Simulation summary

bcc W by GGA-PBEsol => unit-cell edge length a 3.153 angstrom, ρ 19.48 g/cm3, average nearest-neighbour interatomic distance 2.731 angstrom, average nearest-neighbor distance around W (CN = 8) 2.731 angstrom [observed: a = 3.165 Å (cubic, 293 K, asymmetric X-ray film method), density = 19.3 g/cm³ (cubic)]
Heusler Fe2TiSi by r2SCAN meta-GGA => ρ 6.93 g/cm3, formation energy ΔEcp relative to the most competing phases -37 meV per atom, cohesive energy Ec 5.20 eV atom⁻¹
YRhIn (P-62m, no. 189) by r2SCAN meta-GGA => ρ 8.04 g/cm3, cohesive energy Ec 4.82 eV atom⁻¹, DOS at the Fermi level 0.59 per eV per atom
Y2NiCoO6 (R-3) by r²SCAN+U => calculated minimum direct band gap 1.18 eV
NaLiHg2 (Fm-3m, no. 225) by r2SCAN meta-GGA => atomic volume 21.6 Å^3/atom
cuprite Cu2O, external pressure of 8 GPa by GGA-PBEsol => atomic volume 12.0 Å^3/atom [observed: Cu2O (Pn-3m) at ambient pressure: volume = 12.96 Å³/atom (diffraction)]
double perovskite Ba2ZnOsO6, external pressure of 3 GPa by GGA-PBE => average DOS within approximately ±0.2 eV of the Fermi level 0.456 states/eV per atom, spin polarization around the Fermi energy 88.92 %, maximum local spin moment 1.260 Bohr magnetons
CdGeO3 (C2/c, no. 15) by r2SCAN meta-GGA => ρ 5.94 g/cm3, formation energy ΔEcp relative to the most competing phases 3 meV per atom, cohesive energy Ec 4.33 eV atom⁻¹ [observed: density = 5.7 g/cm³ (diopside type, direct density measurement)]
NbCo2Be (Fm-3m, no. 225) by r2SCAN meta-GGA => calculated band-gap energy 0.00 eV
Cd4Te3Se (P-43m, no. 215) by PET-OMAD-S (machine-learned potential) => incompressibility 43 GPa
LiCaPO4 (P31c, no. 159) by r²SCAN0 => calculated minimum direct band gap 8.12 eV, ρ 2.95 g/cm3, formation energy ΔEcp relative to the most competing phases 5 meV per atom
Co3Zn (Pm-3m) by r2SCAN meta-GGA => ρ 8.80 g/cm3, cohesive energy Ec 3.85 eV atom⁻¹, DOS at the Fermi level 0.93 per eV per atom
zinc-blende BN, ε_biax = +3% in the (001) plane by HSE06@PBE => calculated band-gap energy 5.04 eV [observed: unstrained BN (cubic, F-43m): band gap = 6.4 eV]
FeTi3N3 (P4/mmm, no. 123) by r2SCAN meta-GGA => E_f -1.58 eV atom⁻¹
HfTiN2(110) surface (P4/mmm, no. 123), 4.4 Å slab by GGA-PBEsol => electron work function 2.08 eV
perovskite PrScO3 by GGA-PBEsol => f-electron excitation energy to the unoccupied bands in the Hubbard-I approximation 5.5 eV
defect chalcopyrite CdAl2Se4 (I-4, no. 82) by DFT-LDA => E_f -0.78 eV atom⁻¹
MnRhO3 (Pna21, no. 33) by r²SCAN+U (remark: the magnetic order is undecided) => net magnetization 0.80 Bohr magnetons per atom
MgSiF6 (P312) by r2SCAN meta-GGA => atomic volume 10.6 Å^3/atom
CaPt2B (P6222, no. 180) by GGA-PBE => incompressibility 133 GPa
Li3Cu2O4 (C2/m, no. 12), double counting: following, kelvin: 600 by PBEsol+DMFT at 600 K, paramagnetic => DMFT-calculated electronic gap of the paramagnet 0.0 eV, DMFT quasiparticle mass enhancement m*/mb 2.2, Sommerfeld coefficient γ per formula unit from DMFT 30.9 mJ/(mol K²), largest long-lived local moment along one axis in paramagnetic DMFT 0.4 Bohr magnetons, largest instantaneous local magnetic moment along one axis from DMFT 0.88 Bohr magnetons
HfGeO4 (P321, no. 150), external pressure of 0.5 GPa by GGA-PBEsol (remark: doubtful) => directionally averaged hole effective mass (harmonic mean) 3.525 m0
Lu2Fe3Si (R-3m, no. 166) by r2SCAN meta-GGA => ρ 9.72 g/cm3, formation energy ΔEcp relative to the most competing phases 30 meV per atom, cohesive energy Ec 4.88 eV atom⁻¹, DOS at the Fermi level 0.52 per eV per atom
sphalerite ZnSe, +2% strain along [001], no Poisson relaxation by GGA-PBE => calculated lowest direct bandgap 0.981 eV [observed: unstrained ZnSe (zincblende, F-43m): band gap = 2.82 eV (0 K)]
CsLiCd3S4 (R3m, no. 160) by HSE06 hybrid DFT => calculated band-gap energy 2.39 eV
LiZnP (F-43m, no. 216), -2.25% strain along [111], no Poisson relaxation by GW (G₀W₀@PBE) => calculated band-gap energy 1.68 eV [observed: unstrained LiZnP (F-43m): band gap = 2.04 eV (optical measurement at room temperature)]
Ti3W2O11Cl2 (P1, no. 1) by r²SCAN+rVV10 => atomic volume 14.2 Å^3/atom
Y2Cu2SnSi (P3m1, no. 156) by r2SCAN meta-GGA => atomic volume 19.9 Å^3/atom
SrLaMnO4 (I4mm) by r²SCAN+U (remark: the magnetic order is undecided) => magnetization 0.49 T, modulus of the electron spin polarization P(EF) 100 %, energy of the lowest non-ferromagnetic order relative to the ferromagnetic state 2.2 meV per magnetic atom
K3VSe4 (I-43m) by GGA-PBE => ρ 3.10 g/cm3, cohesive energy Ec 3.34 eV atom⁻¹
ScNi4H5 (I4/m, no. 87) by r2SCAN meta-GGA => net magnetization 0.00 Bohr magnetons per atom
Na4IBr3 (Pm-3m) by PET-OMAD-S (machine-learned potential) => polycrystalline transverse sound velocity 1.814 km/s, ΘD (elastic) 197.8 K